First-principles data

## Ta2Ba3O8 (R-3m)
DFT (r2SCAN) results
theoretical derivative of the smallest direct gap with respect to ln V: -3.58 eV
incompressibility K: 70.6 GPa

## cubic caesium antimonide
r²SCAN+rVV10 results
theoretical derivative of the smallest direct gap with respect to ln V: 0.03 eV
incompressibility K: 13.4 GPa

## CdAg4Ge2S7 (Cc)
DFT (r2SCAN) results
theoretical derivative of the smallest direct gap with respect to ln V: -2.89 eV
incompressibility K: 52.3 GPa

## Co2Mn3Fe(PO4)6 (P1)
r²SCAN+U results
theoretical derivative of the smallest direct gap with respect to ln V: -1.03 eV
logarithmic volume derivative of the magnetic moment: 0.21
incompressibility K: 147 GPa

## LaThN2I (P21/m)
r²SCAN+rVV10 results
theoretical derivative of the smallest direct gap with respect to ln V: 3.26 eV
incompressibility K: 48.7 GPa

## CaTiO3 (calcium titanium oxide) (R-3c)
DFT (r2SCAN) results
theoretical derivative of the smallest direct gap with respect to ln V: -1.79 eV
incompressibility K: 192 GPa
experimental value: CaTiO3 (Pnma): bulk modulus = 175 GPa (ultrasonic interferometry)

## ZnC2O4N4H6 (zinc hydrazinecarboxylate) (Pc)
r²SCAN+rVV10 results
theoretical derivative of the smallest direct gap with respect to ln V: -1.01 eV
incompressibility K: 25.2 GPa